First-principles data

| formula | space group | system | experimental value | method | remark | highest phonon wavenumber at q = 0 (without LO–TO splitting) [cm-1] |
|---|---|---|---|---|---|---|
| zinc-blende AlAs | - | - | highest zone-centre phonon 363 cm⁻¹ (zinc blende, Raman) | DFT (PBEsol) | without LO-TO splitting | 353 |
| Al2Ge2O7 | C2/c | - | - | DFT (r2SCAN) | without LO-TO splitting | 981 |
| pyromorphite (Pb5(PO4)3Cl) | - | - | - | DFT (r2SCAN) | has imaginary modes; without LO-TO splitting | 1083 |
| Co6NiTa2V2 | P3m1 | - | - | MACE-MPA-0 (machine-learned potential) | without LO-TO splitting | 269 |
| W3Si4 | I4/mmm | - | - | DFT (PBEsol) | without LO-TO splitting | 439 |
| Mn2O3 | R-3 | -1% biaxial strain in the (0001) plane | - | SevenNet-l3i5 (machine-learned potential) | doubtful; without LO-TO splitting | 568 |
| LiSr3IrO6 | C2/c | - | - | DFT (r2SCAN) | without LO-TO splitting | 689 |
| Ba2ZnH6 | P-3m1 | +2.4% biaxial strain in the (0001) plane | - | DFT (r2SCAN) | without LO-TO splitting | 1190 |
| SnTe | R-3m | on the lattice of PtTe | - | rVV10 | without LO-TO splitting | 189 |
| In2CoSn | P6_3/mmc | - | - | DFT (PBEsol) | without LO-TO splitting | 149 |
| KLiCdS2 | I-4m2 | - | - | DFT-LDA | without LO-TO splitting | 385 |
| ZrPtNi4 | F-43m | at 7.5 GPa | - | hybrid DFT (HSE06) | without LO-TO splitting | 398 |
| Mg3Au | P-3c1 | - | - | DFT (r2SCAN) | has imaginary modes; without LO-TO splitting | 317 |
| Bi3O5 | C2/m | - | - | DFT (r2SCAN) | has imaginary modes; without LO-TO splitting | 544 |
| LaInO | P4/nmm | - | - | DFT (r2SCAN) | without LO-TO splitting | 424 |
| Mg2AgInSe4 | I-42m | -1.5% biaxial strain in the (100) plane | - | DFT (r2SCAN) | without LO-TO splitting | 286 |
| Ga2Al2As3Sb | C2 | - | - | DFT (PBEsol) | without LO-TO splitting | 348 |
| ZrHfNiSi3 | Amm2 | - | - | DFT (PBEsol) | without LO-TO splitting | 377 |
| Sr2ZnAs2 | Ibam | - | - | r2SCAN+rVV10 | without LO-TO splitting | 212 |
| Cu2CdTiS2Se2 | Fmm2 | on the lattice of Cu2ZnTiS2Se2 | - | DFT (PBEsol) | without LO-TO splitting | 432 |
| SiP | R3m | - | SiP (Cmc21): highest zone-centre phonon 554 cm⁻¹ (polarised Raman) | r2SCAN+rVV10 | without LO-TO splitting | 548 |
| InGaAlP3 | Cm | - | - | DFT (r2SCAN) | without LO-TO splitting | 428 |
| GdYScSbO7 | Imma | - | - | DFT (r2SCAN) | without LO-TO splitting | 804 |
| Ni2AuAg | Fm-3m | - | - | AM05 | without LO-TO splitting | 220 |